compound & method & unit cell volume [Å³] \\
\hline
Na2Ti6O13 (C2/m, Z = 2, diffraction) & experiment & 512.4 \\
V2H9C3N3O2F6 (P2221, Z = 2, 93 K, diffraction) & experiment & 510.5 \\
K2Pd3Se4 (Fddd, Z = 8, powder X-ray diffraction) & experiment & 1813 \\
GeTe (NaCl type, Fm-3m, Z = 4, 663 K) & experiment & 215.1 \\
RbHfAgTe3 (P21/m, Z = 2, diffraction) & experiment & 378.1 \\
TbSb (Fm-3m, Z = 4, diffraction) & experiment & 236.1 \\
PuBe13 (NaZn13 type, Fm-3c, Z = 8) & experiment & 1078 \\
NH4AlF4 (I4/mcm, 40 atoms per cell) & experiment & 327.9 \\
LiF (griceite (halite type), Fm-3m, 8 atoms per cell) & experiment & 65.42 \\
Ni (cubic, Fm-3m, 4 atoms per cell) & experiment & 43.76 \\
YbCuSi (P63/mmc, 6 atoms per cell) & experiment & 105.6 \\
C4H2BS3 (P21/c, 40 atoms per cell, 173 K, diffraction) & experiment & 600.6 \\
AgI (F-43m, Z = 4, X-ray diffraction) & experiment & 275.1 \\
Fe2P (P-62m, 9 atoms per cell, powder X-ray diffraction) & experiment & 103.1 \\
LaCuTeS (P21/c, 16 atoms per cell, 153 K, diffraction) & experiment & 375.3 \\
Ni2MnGa (Cu2MnAl type, Fm-3m, 16 atoms per cell) & experiment & 201.2 \\
Na2Ge4O9 (P-3c1, Z = 6, 295 K, diffraction) & experiment & 1076 \\
Ga6Y (Ga6Pu type, P4/nbm, Z = 2) & experiment & 267 \\
Ti (β, bcc, Im-3m, 2 atoms per cell) & experiment & 35.9 \\
RuSi (cubic, T^4, P213, 8 atoms per cell) & experiment & 103.8 \\
Sc3AlC (Pm-3m, 5 atoms per cell, powder) & experiment & 89.92 \\
Ni23B6 (Fm-3m, Z = 4, diffraction) & experiment & 1246 \\
NaBr (rock salt, Fm-3m, Z = 4, X-ray diffraction) & experiment & 210.6 \\
YNi3 (hexagonal, R-3m, hexagonal axes, Z = 9) & experiment & 524.3 \\
Am(OH)3 (hexagonal, P63/m, Z = 2) & experiment & 133.9 \\
C12H12Br4CuN2 (P-1, Z = 1, 120 K, diffraction) & experiment & 391.2 \\
H4C6BrClO (P21/c, Z = 4, 150 K, diffraction) & experiment & 678.8 \\
Ba2PrSbO6 (Fm-3m, Z = 4, 295 K, powder X-ray diffraction) & experiment & 637 \\
ZrSiO4 (zircon, I41/amd, Z = 4, single crystal, 296 K, single-crystal X-ray diffraction) & experiment & 261.1 \\
ZnPH4NO4 (P63, 88 atoms per cell, 10 K, diffraction) & experiment & 863.2 \\
CdH8C6S2N6 (Pbcn, 92 atoms per cell, 296 K, diffraction) & experiment & 1100 \\
CsCl (rock-salt, Fm-3m, 8 atoms per cell, high-temperature phase, above 445 C) & experiment & 357.9 \\